We ran DFT (r2SCAN) on tetragonal iron trialuminide (#136) and found that its iron 3d occupation number per atom is 7.2, its centre of gravity of the occupied Fe 3d states with respect to the top of the valence band is -1.62 eV, its aluminum 3p occupation number per atom is 2.1 and its centre of gravity of the occupied Al 3p states with respect to the top of the valence band is -3.66 eV.
We ran hybrid DFT (HSE06) on an O-on-F antisite (O<sub>F</sub>) in rhombohedral dysprosium oxyfluoride (#166) (remark: 4f levels left out) and found that its trap level E<sub>t</sub> − E<sub>v</sub> (+/2+) is 0.44 eV, its trap depth E<sub>c</sub> − E<sub>t</sub> (+/2+) is 6.22 eV, its trap level E<sub>t</sub> − E<sub>v</sub> (−/+) is 1.52 eV and its trap depth E<sub>c</sub> − E<sub>t</sub> (−/+) is 5.14 eV.
We ran hybrid DFT (HSE06) on the monoclinic NiS<sub>6</sub>F<sub>2</sub> (010) surface (#12) (F termination above 2 S, from the bulk band edges) and found that its surface ionization potential (IP) is 6.77 eV.
We ran MS0 on BPO4 (F-43m) and found that its atomic volume is 13.1 Å³/atom. In the lab, BPO4 (P3121) shows a volume of 9.48 Å³/atom (diffraction).